AuAgV$_6$ (Pm-3) by PET-MAD-S 1.6 (machine-learned potential) -> formation enthalpy 0.12 eV atom⁻¹
Ca3Bi2 (R-3c) by r²SCAN+rVV10 -> energy separation between the two highest valence bands 0.18 eV
NbAg$_2$RbCl$_8$ (P-1) by r²SCAN+rVV10 -> formation enthalpy -1.35 eV atom⁻¹
MgZr3Co8 (R3m) by r2SCAN -> elastic modulus c$_{11}$ 225 GPa, elastic modulus c$_{12}$ 132 GPa, elastic modulus c$_{13}$ 99.6 GPa, elastic modulus c$_{33}$ 243 GPa, elastic modulus c$_{44}$ 33.2 GPa, elastic modulus c$_{14}$ -20.4 GPa
orthorhombic Nb$_2$Ni$_4$O$_9$ (Pbcn), (001) surface plane, top layer half a plane of Ni, then O, O, O, Nb, Ni, 3 O, Ni, Nb, O, O, O and 2 Ni by r²SCAN+U -> vertical relaxation of surface nickel (negative towards the centre of the slab) -0.51 Å
Al$_4$Ni$_2$Sc$_5$ (Pbam) by r2SCAN -> ⟨q$_{Bader}$⟩(Sc) 1.40 e, ⟨q$_{Bader}$⟩(Ni) -1.85 e, ⟨q$_{Bader}$⟩(Al) -0.83 e
ordered Ba$_{0.5}$Sr$_{0.5}$As$_3$ (Cm), (100) surface plane, top layer 2 As, then 2 As and Ba by r²SCAN+rVV10 -> vacuum work function 4.07 eV
IrBiO4 (C2/c) by BEEF-vdW -> formation enthalpy -0.94 eV atom⁻¹
CoHfLa$_2$ (Pnma) by r2SCAN -> DOS at the Fermi level 1.08 per eV per atom
PdY$_6$Br$_{10}$ (P-1) by r²SCAN+rVV10 -> square root of the a-axis mean-square displacement of Y at 298 K 0.111 Å, Y rms displacement from equilibrium along b, ⟨u_b²⟩^(1/2), at 298 K 0.110 Å, rms displacement of Y along c at 298 K 0.109 Å, square root of the a-axis mean-square displacement of Pd at 298 K 0.096 Å, Pd rms displacement from equilibrium along b, ⟨u_b²⟩^(1/2), at 298 K 0.091 Å, rms displacement of Pd along c at 298 K 0.092 Å
TlAcUO6 (P-31c) by r2SCAN -> convex hull distance ΔE$_{hull}$ 54 meV per atom, E$_{coh}$ 5.82 eV atom⁻¹, ρ 8.40 g/cm³, formation energy per atom including spin-orbit coupling -2.711 eV atom⁻¹
AuPd$_2$Ba$_4$ (I-42d) by r2SCAN -> number of electrons in occupied 5p states per Ba atom 6.0, mean energy of the filled barium 5p states measured from the Fermi level -14.18 eV, number of electrons in occupied 4d states per Pd atom 9.7, mean energy of the filled palladium 4d states measured from the Fermi level -2.64 eV, number of electrons in occupied 5d states per Au atom 9.8, mean energy of the filled gold 5d states measured from the Fermi level -4.70 eV
Ba3Bi (P21/m) by r²SCAN+rVV10 -> atomic volume 52.7 A^3/atom
FeSc$_2$GeSi (C2/m) by r2SCAN -> unscreened plasma frequency 1.22 eV, square root of the mean-square Fermi velocity 1.80 ×10⁵ m/s, ρλ 67.4 ×10⁻¹⁶ Ω m², smallest principal plasma frequency 1.03 eV, largest principal plasma frequency 1.46 eV, resistivity–mean free path product along the best axis 53.8 ×10⁻¹⁶ Ω m²
SnPd$_2$Ca (R-3m) by r2SCAN -> formation enthalpy -0.73 eV atom⁻¹
RuW$_3$ (Immm) by HSE06 -> atomic volume 15.3 A^3/atom
C$_{28}$H$_{32}$N$_2$O$_4$S$_4$ (P-1) by r²SCAN+rVV10 -> convex hull distance ΔE$_{hull}$ 188 meV per atom, E$_{coh}$ 4.76 eV atom⁻¹, ρ 1.51 g/cm³
MnCrV$_2$ (F-43m) by r2SCAN -> CIELAB lightness 80, colour parameter a* -1, CIE b* -4, C* (CIELAB color) 4
TaI$_2$Cl$_2$ (Immm), I-site vacancy, crystallographic position 4j, x/a = 0.5, y/b = 0, z/c = 0.19 by r²SCAN+rVV10 with HSE06 band edges (remark: further charges may be stable) -> number of unpaired electrons in the +1 charge state 0.00, number of unpaired electrons in the 0 charge state 1
SnMgRb (C2/m) by HSE06 -> calculated direct band gap 0.55 eV, calculated energy gap including spin-orbit interaction 0.38 eV, calculated E$_g$^dir (with SOC) 0.47 eV
Li3Rh (Pnma) by r2SCAN -> calculated bandgap 0.00 eV
cubic PtBaAs by r²SCAN+rVV10 (remark: metallic, and in good metals electrons carry most of the heat) -> Wiedemann–Franz estimate of the electron thermal conductivity in PBEsol at 300 K 4.9 W/m-K, B/G 3.24, longitudinal wave velocity 3.58 km s⁻¹, S-wave velocity V$_S$ 1.67 km s⁻¹, mean sound velocity v$_m$ 1.88 km s⁻¹, T$_{Debye}$ 191 K, minimum lattice thermal conductivity 0.45 W/m-K [observed: PtBaAs (P63/mmc): Debye temperature = 213 K (calorimetric, low-temperature specific heat)]
KPrSeS (R3m) by HSE06 (remark: 4f levels left out) -> calculated bandgap 2.79 eV
La5AsTe5 (C2/m) by r²SCAN+rVV10 -> mean energy of the filled arsenic 4p states measured from the Fermi level -2.62 eV, number of electrons in occupied 5s states per Te atom 1.6, mean energy of the filled tellurium 5s states measured from the Fermi level -11.59 eV, number of electrons in occupied 5p states per Te atom 4.4, mean energy of the filled tellurium 5p states measured from the Fermi level -3.26 eV
Tb$_2$CBrCl (P3m1) by r²SCAN+rVV10 (remark: 4f levels left out) -> convex hull distance ΔE$_{hull}$ 1 meV per atom, ρ 6.46 g/cm³
NbSnO$_4$ (Cm) by r2SCAN -> closest Nb–O contact distance 1.89 Å, closest Sn–O contact distance 1.98 Å
Zn$_2$CaAs$_2$ (P-3m1), Zn antisite on the As site by DD-RSH-CAM -> transition level ε(+/0) measured from the VBM 0.51 eV, transition level ε(+/0) measured down from the CBM 0.85 eV, transition level ε(0/−) measured from the VBM 0.77 eV, transition level ε(0/−) measured down from the CBM 0.58 eV, transition level ε(−/2−) measured from the VBM 1.09 eV, transition level ε(−/2−) measured down from the CBM 0.27 eV
Au$_3$RbS$_2$ (P-3m1) by PBEsol+D3(BJ) (remark: doubtful: it relaxed to a cell whose proportions differ from the given one's by over 8%; without LO-TO splitting) -> highest Γ-point phonon frequency 349 cm^-1
CsTlTiSe3 (C2/m) by r²SCAN+rVV10 -> CBM effective mass 5.70 m_0
Ga$_2$PtSrSi (I4mm), at a pressure of 5 GPa by HLE17 -> DOS within ~0.2 eV of E$_F$ 0.362 states/eV per atom
W$_2$InAgO$_8$ (P2/c), Ag-site vacancy by r²SCAN with HSE06 band edges (remark: further charges may be stable) -> zero-phonon transition energy for electron capture by the q = 0 defect 2.78 eV, Franck-Condon shift d$_{FC}$ for capture of an electron by a center of charge 0 0.54 eV, mean energy of the phonons coupled to electron capture by a center of charge 0 65 meV, lower bound on the HR factor for electron capture at charge 0 8.2, classical energy barrier to non-radiative electron capture by the defect in charge state 0 2.34 eV, emission maximum assuming radiative electron capture by a center of charge 0 2.24 eV
BaSr5SSe3Te2 (Cm) by r2SCAN -> ρ 4.545 g/cm³, average nearest-neighbor distance 3.161 Å, a 19.91 Å, b-axis lattice constant 4.543 Å, length of lattice vector c 9.126 Å, conventional unit cell angle β 103.3 degrees